First-principles data

Q: What does PET-OMat-S (machine-learned potential) give for WC-type molybdenum phosphide (+4.5% biaxial strain in the (10-10) plane)?
A: The volume is 15.3 Å3/atom.
In experiments on unstrained MoP (P-6m2), the volume is 14.35 Å³/atom (diffraction).

Task: estimate the r2SCAN meta-GGA result for Mo$_3$B$_2$ (No. 127).
Answer: volume 11.4 Å3/atom

Q: What does r2SCAN meta-GGA give for Li$_2$CaSi$_2$ (No. 139)?
A: The volume is 19.6 Å3/atom.

Task: estimate the r2SCAN meta-GGA result for TiMoCu$_2$ (No. 47).
Answer: volume 13.7 Å3/atom

Task: estimate the PET-OMAD-S (machine-learned potential) result for In$_2$GaAlAs$_4$ (No. 82).
Answer: volume 25.4 Å3/atom

Task: estimate the r2SCAN+rVV10 result for BiOsO4 (C2/c).
Answer: volume 12.4 Å3/atom

Task: estimate the r2SCAN+rVV10 result for V$_3$AsCl$_3$ (No. 166).
Answer: volume 19.4 Å3/atom

Q: What does DFT (PBE) give for Cs$_3$In$_4$Bi$_4$ (No. 139)?
A: The volume is 42.4 Å3/atom.